Calculated properties

When Rb2Mg2HF5 (space group P4/mmm) is calculated with DFT-r2SCAN, the valence-band separation Ev1 − Ev2 is 2.67 eV. When LaMnGa₄ (space group #51) is calculated with DFT-r2SCAN, the average net Bader charge per La atom is 1.37 e, the average net Bader charge per Mn atom is 0.04 e and the average net Bader charge per Ga atom is -0.35 e. When Y₃ZrCu₄ (space group #123) is calculated with DFT-r2SCAN, the ⟨μ_spin(Zr)⟩ including induced moments is 0.34 Bohr magnetons. We ran DFT-r2SCAN on a (101̄2)-oriented surface of CaZn₂P₂ (space group #164) (top layer P, then Zn, from the bulk band edges) and found that its surface ionization energy is 4.5 eV. Measurements on CaZn2P2 (P-3m1) find a surface ionisation energy of 5 eV (powder, photoelectron yield spectroscopy). We ran HSE06+SOC on hole carriers in LaScMoO₆ (space group #149) and found that its thermoelectric power (TEP) at 600 K with doping of 1e+18 per cubic centimetre is 791 μV K⁻¹, its thermoelectric power (TEP) at 600 K with doping of 1e+19 per cubic centimetre is 593 μV K⁻¹, its thermoelectric power (TEP) at 600 K with doping of 1e+20 per cubic centimetre is 395 μV K⁻¹ and its thermoelectric power (TEP) at 600 K with doping of 1e+21 per cubic centimetre is 201 μV K⁻¹. When PbInCrCl6 (space group P312) is calculated with r²SCAN+U+rVV10, the calculated band gap Eg is 1.6 eV. We ran r²SCAN+rVV10 with HSE06 band edges on Ni on Mg's site in Mg3HgTe4 (space group P-43m) and found that its number of unpaired electrons per defect of charge +1 is 3, its number of unpaired electrons per defect of charge 0 is 2 and its number of unpaired electrons per defect of charge -1 is 1. When BaCu2GeS4 (space group P3121) (at 3 GPa) is calculated with r²SCAN+D3(BJ)-ATM, the εs is 10. We ran DFT-r2SCAN on S-site Te (site 4 of 6) in a sheet of Sb₃AsS₆ (sublattice concentration 1/18) (remark: doubtful: it relaxed to a cell whose proportions differ from the given one's by over 8%) and found that its ionization energy is 5.8 eV. When Ga₆PAs₅ (space group #5) is calculated with DFT-PBEsol (remark: without LO-TO splitting), the highest phonon wavenumber at q = 0 (without LO–TO splitting) is 346 cm-1. We ran DFT-HSE06 on Nd₆TcO₁₂ (space group #148) (remark: 4f levels left out) and found that its calculated minimum direct band gap is 1.63 eV. When C₁₀H₁₈I₂O₄Sn (space group #15) is calculated with r²SCAN+rVV10, the E above hull is 130 meV atom⁻¹, the E_coh is 4.28 eV atom⁻¹, the volumetric mass density is 2.37 g/cm³ and the formation enthalpy with spin-orbit coupling is -0.371 eV atom⁻¹.